Ba2HfO4 (space group I4/mmm), interstitial H, at the defect's most favorable μ limit / r2SCAN with HSE06 band edges / midgap formation energy: 0.84 eV
cubic double perovskite strontium chromium rhenium oxide / r2SCAN+U / d ln μ/d ln V of the magnetic moment μ: 0.46 / bulk modulus: 186 GPa; vs measured: bulk modulus 170 GPa (powder, 295 K, energy-dispersive synchrotron XRD in a diamond anvil cell)
La2Co12Si7 (space group P-6) / r2SCAN / formation enthalpy: -0.38 eV per atom
BeV2O6 (space group C2) / r2SCAN+U / bulk modulus B: 19 GPa